Simulation summary

crystal; symmetry; case; lab value; method; result
NbCoRhCu; F-43m; -; -; r2SCAN; total magnetic moment per atom 0.00 Bohr magnetons per atom
Cu2GeS3; Imm2; -1.2% uniaxial strain along [001]; unstrained Cu2GeS3 (Cc): band gap 1.65 eV (powder, 295 K, quantum-efficiency edge); optB88-vdW; theoretical electronic band gap 0.00 eV
YCuTe2; P3m1; -; -; r2SCAN+rVV10 and r2SCAN; "frequency of the strongest Raman-active phonon 111 cm^-1; area % of the strongest Raman peak 31; Raman scattering efficiency S of the strongest mode 3200 ×10⁻⁹ per cm per sr; summed Raman efficiency ΣS_i (all peaks) 10000 ×10⁻⁹ per cm per sr; average electronic contribution to the dielectric constant 10.79"
Sc4GeTe4; C2/m; -; -; HSE06+SOC; "undoped Seebeck coefficient along the best-conducting direction at 300 K -23 μV/K; undoped Seebeck coefficient along the best-conducting direction at 600 K -35 μV/K; undoped Seebeck coefficient along the best-conducting direction at 900 K -38 μV/K; intrinsic S at T = 300 K along the principal axis with the second-largest σ -26 μV/K; intrinsic S at T = 600 K along the principal axis with the second-largest σ -39 μV/K; intrinsic S at T = 900 K along the principal axis with the second-largest σ -45 μV/K"
Na2(NH3)H2; Cm; -; -; r2SCAN+rVV10; theoretical electronic band gap 3.54 eV
rutile SnO2; P42/mnm; -2.4% biaxial strain in the (100) plane; unstrained SnO2 (P42/mnm): volume 11.91 Å³/atom (diffraction); r2SCAN; volume 11.9 Å³ per atom
Mn5Cr3O16; Cm; -; -; r2SCAN+U; "width of the fully spin-polarized energy window below the VBM 1.08 eV; E_CBM(opposite spin) − E_CBM 1.48 eV"
Al2SeSI2; P-1; -; -; r2SCAN+D3(BJ); theoretical electronic band gap 2.24 eV
NbO2; C2; at 600 K; -; r2SCAN; "median mean free path Λ of thermal energy carriers 10 nm; median velocity of the phonons responsible for heat conduction 3.0 km s⁻¹; median lifetime of heat-carrying phonons 3.2 ps"
Sr6Co(CN2)2N3; P21212; -; -; r2SCAN; "me* (DOS) 1.1 mₑ; effective DOS Nc (T = 300 K) 2.9e+19 cm⁻³; spacing of the two lowest conduction bands in the spin channel of the CBM 0.04 eV; hole effective mass mh* 3.7 mₑ; valence-band density-of-states effective mass 6.5 mₑ; valence band effective density of states Nv at 300 K 4.1e+20 cm⁻³"
PbHgTe2; C2/m; R-3m order; -; OFR2; theoretical electronic band gap 0.00 eV
Ni3IrSb8; P2/m; -; -; r2SCAN; elastic tensor component C46 2.0 GPa
KTlReCl6; P-31c; -; -; r2SCAN+rVV10; "average Bader charge of K 0.87 e; average Bader charge of Tl 0.79 e; average Bader charge of Re 1.84 e; average Bader charge of Cl -0.58 e"
cubic Ti2C; -; v_Ti (q = 0) defect, Ti-rich; -; r2SCAN; "unrelaxed formation energy E_f 5.28 eV; net magnetic moment change Δμ 0.0 μ_B"
BaCd2S3; Cmc21; -; -; HSE06; "theoretical smallest direct gap 2.69 eV; theoretical band gap in the presence of spin-orbit coupling 2.69 eV"
BaMoO4; P21/m; -; BaMoO4 (I41/a): density 4.975 g/cm³ (298 K); r2SCAN; "E_above_hull 55 meV atom⁻¹; atomization energy per atom 5.88 eV atom⁻¹; D_calc 4.79 g/cm^3"